DFT results

r2SCAN+U run on SrFeF5 (Immm, no. 71) finished: MFA critical temperature T_c = 198 K, Weiss temperature θ_W = -204 K, magnon bandwidth W = 20 meV, max. magnon speed = 12 km s⁻¹
r2SCAN+U run on K2FeF5·H2O (C2/c) finished: MFA critical temperature T_c = 6.2 K, Weiss temperature θ_W = -7.5 K, magnon bandwidth W = 0.70 meV, max. magnon speed = 0.41 km s⁻¹, velocity of the slowest spin waves = 0.02 km s⁻¹
r2SCAN+U run on FePaGe2O8 (I-4m2, no. 119) finished: MFA critical temperature T_c = 59 K, Weiss temperature θ_W = -54 K, magnon bandwidth W = 6.3 meV, max. magnon speed = 4.4 km s⁻¹, velocity of the slowest spin waves = 0.40 km s⁻¹
r2SCAN+rVV10 run on C24H18Cl4Mn2N12 (P-1, no. 2) finished: MFA critical temperature T_c = 7.9 K, Weiss temperature θ_W = -9.7 K
DFT (r2SCAN) run on Sc2Mg2Ti (I4/mmm, no. 139) (remark: The state that began with all its spins parallel has lost its moments, and lies 107 meV per spin above this order in r2SCAN, which is far less than parallel spins do in the model. So its spins don't follow the model, and none of these values can be relied on) finished: MFA critical temperature T_c = 865 K, Weiss temperature θ_W = -871 K, magnon bandwidth W = 395 meV, max. magnon speed = 130 km s⁻¹
DFT (r2SCAN) run on Ba2LaPtO6 (Fm-3m, no. 225) finished: MFA critical temperature T_c = 231 K, Weiss temperature θ_W = 231 K, magnon bandwidth W = 165 meV
r2SCAN+U run on Na2Cu2TeO6 (C2/m, no. 12) finished: MFA critical temperature T_c = 59 K, Weiss temperature θ_W = -25 K [experiment: Curie-Weiss temperature = -87 K (fitted between 300 and 600 K, from the magnetic susceptibility)]